{"compound": "strontium bismuth iodide SrBiI", "space_group": "P4/nmm", "method": "r²SCAN+rVV10", "density [g/cm3]": 6.65, "decomposition energy ΔE_d (compound minus competing phases) [meV per atom]": -30, "cohesive energy (E_coh) [eV atom⁻¹]": 3.33, "total density of states (TDOS) at E_F [per eV per atom]": 0.23}
{"compound": "H2IClO5", "space_group": "Cm", "method": "r²SCAN+D4", "mean atomic volume [Å^3/atom]": 14.8}
{"compound": "zirconium titanium nitride Zr2TiN", "space_group": "P63/mmc", "system": "on the lattice of Zr2InN", "method": "GGA-PBEsol", "density of electronic states g(E) within roughly 0.2 eV on either side of the Fermi level [states/eV per atom]": 0.947}
{"compound": "intermetallic ScPtGa", "space_group": "Pnma", "method": "r²SCAN", "integrated solar absorptance A_sol of an optically flat surface [%]": 43, "localized surface plasmon resonance quality factor −ε_1/ε_2 at 633 nm": 0.00, "R at 633 nm [%]": 45, "visible light transmittance of a 10 nm thick film [%]": 33}
{"compound": "ZrCuSn2", "space_group": "P4/nmm", "method": "r²SCAN", "density [g/cm3]": 8.11, "decomposition energy ΔE_d (compound minus competing phases) [meV per atom]": -4, "cohesive energy (E_coh) [eV atom⁻¹]": 4.36, "total density of states (TDOS) at E_F [per eV per atom]": 0.49}
{"compound": "Na3As-type Rb3Sb", "method": "GGA-PBE", "mean atomic volume [Å^3/atom]": 50.9}
{"compound": "YLa2O4F", "space_group": "R-3m", "method": "HSE", "ΔH_f [eV atom⁻¹]": -3.61}
{"compound": "tantalum vanadium molybdenum carbide TaVMoC2", "space_group": "R3m", "method": "PET-OMat-S (machine-learned potential)", "remark": "without LO-TO splitting", "highest phonon wavenumber at q = 0 (without LO–TO splitting) [cm-1]": 664}
{"compound": "NbO2F", "space_group": "Cc", "measured": "NbO2F (ReO3 type, Pm-3m): optical gap 3.1 eV (diffuse reflectance)", "method": "HSE", "computed band gap [eV]": 4.00}
{"compound": "rubidium palladium iodide Rb2PdI6", "space_group": "I4/mmm", "method": "r²SCAN", "high-frequency dielectric constant ε_∞": 10.24}
{"compound": "SeO2", "space_group": "P42/mbc", "method": "r²SCAN+rVV10", "net magnetic moment μ [μ_B/atom]": 0.00}
{"compound": "2H-WS2", "space_group": "P63/mmc", "system": "isolated sheet, 2 layers", "measured": "WS2 (R3m): surface ionisation energy 5.74 eV (film, 1 layer)", "method": "HSE06@PBE", "valence band maximum below the vacuum level [eV]": 5.55}
{"compound": "potassium sodium aluminum hydride K2NaAlH5", "space_group": "C2/m", "method": "r²SCAN", "net magnetic moment μ [μ_B/atom]": 0.00}
{"compound": "intermetallic Ta2ReTc", "space_group": "P4/mmm", "method": "r²SCAN", "net magnetic moment μ [μ_B/atom]": 0.00}
{"compound": "MoMg3Li5O8F", "space_group": "P1", "method": "r²SCAN", "density [g/cm3]": 3.58, "cohesive energy (E_coh) [eV atom⁻¹]": 4.91}
{"compound": "B2 AlFe", "measured": "volume 12.32 Å³/atom (diffraction)", "method": "MACE-MPA-0 (machine-learned potential)", "mean atomic volume [Å^3/atom]": 11.7}
{"compound": "intermetallic ScRh2Sn", "space_group": "Fm-3m", "method": "GGA-PBE", "mean atomic volume [Å^3/atom]": 16.8}
{"compound": "lithium platinum hydride LiPtH", "space_group": "P4/mmm", "method": "r²SCAN", "density [g/cm3]": 11.61, "decomposition energy ΔE_d (compound minus competing phases) [meV per atom]": 34, "cohesive energy (E_coh) [eV atom⁻¹]": 3.68, "total density of states (TDOS) at E_F [per eV per atom]": 0.20}
{"compound": "aluminum arsenide AlAs", "system": "+2% biaxial strain in the (111) plane, other dimensions held", "method": "GGA-PBE", "harmonic average of the effective mass of holes over crystal directions [mₑ]": 0.218, "energy relative to the unstrained structure [meV per atom]": 9.447, "mean in-plane normal stress in the tension-positive convention [GPa]": 3.065}
{"compound": "intermetallic KNa4In2", "space_group": "C2/m", "method": "r²SCAN", "mean atomic volume [Å^3/atom]": 31.1}
{"compound": "antifluorite SnMg2", "system": "+3% biaxial strain in the (001) plane", "method": "r²SCAN", "density of electronic states g(E) within roughly 0.2 eV on either side of the Fermi level [states/eV per atom]": 0.048, "energy relative to the unstrained structure [meV per atom]": 13.22, "mean in-plane normal stress in the tension-positive convention [GPa]": 2.595}
{"compound": "erbium palladium boride Er2Pd6B", "space_group": "Fm-3m", "method": "GGA-PBEsol", "direction-averaged CLTE (PBEsol, full QHA, T = 300 K) [ppm/°C]": 11.0, "PBEsol thermal expansion mode cancellation ratio −α_neg/α_pos at 300 K [%]": 0.0}
{"compound": "neodymium cobalt ruthenium boride NdCo2Ru2B4", "space_group": "P-4", "method": "r²SCAN+rVV10", "density [g/cm3]": 8.17, "decomposition energy ΔE_d (compound minus competing phases) [meV per atom]": 10, "total density of states (TDOS) at E_F [per eV per atom]": 0.32}
{"compound": "ilmenite-type MgGeO3", "space_group": "R-3", "measured": "density 4.97 g/cm³ (ilmenite)", "method": "GGA-PBE", "density [g/cm3]": 4.77, "decomposition energy ΔE_d (compound minus competing phases) [meV per atom]": 19, "cohesive energy (E_coh) [eV atom⁻¹]": 5.02}
{"compound": "VOF", "space_group": "P21/c", "method": "r²SCAN+U fit to orders, Monte Carlo", "Curie temperature from energy mapping [K]": 182}
{"compound": "intermetallic NiGa2", "space_group": "P-3m1", "method": "GGA-PBE", "lowest q = 0 optical phonon frequency ν_opt (minus sign if imaginary) [cm-1]": 60.88}
{"compound": "sodium calcium platinum phosphide NaCaPt2P2", "space_group": "Pmc21", "method": "r²SCAN", "net magnetic moment μ [μ_B/atom]": 0.00}
{"compound": "lithium aluminum sulfide LiAlS2", "space_group": "Pna21", "method": "r²SCAN", "density [g/cm3]": 2.05, "decomposition energy ΔE_d (compound minus competing phases) [meV per atom]": -89, "cohesive energy (E_coh) [eV atom⁻¹]": 4.24}
{"compound": "scandium titanium aluminum carbide ScTi2AlC4", "space_group": "Immm", "method": "r²SCAN", "density [g/cm3]": 4.32, "cohesive energy (E_coh) [eV atom⁻¹]": 6.45, "total density of states (TDOS) at E_F [per eV per atom]": 0.36}
{"compound": "TiGa", "space_group": "Cmcm", "method": "r²SCAN", "ΔH_f [eV atom⁻¹]": -0.48}
{"compound": "HfMo8Ga", "space_group": "R-3m", "system": "wavelength: 633, thickness: 10", "method": "r²SCAN, for the best-conducting or the mean polarisation", "lowest plasmon energy (best-conducting or mean polarization) [eV]": 23.87}
{"compound": "BiSbSeTe2", "space_group": "P2/m", "system": "isolated sheet, 2 layers", "method": "PET-OMat-S+D3(BJ) (machine-learned potential)", "cleavage energy [J/m^2]": 0.40}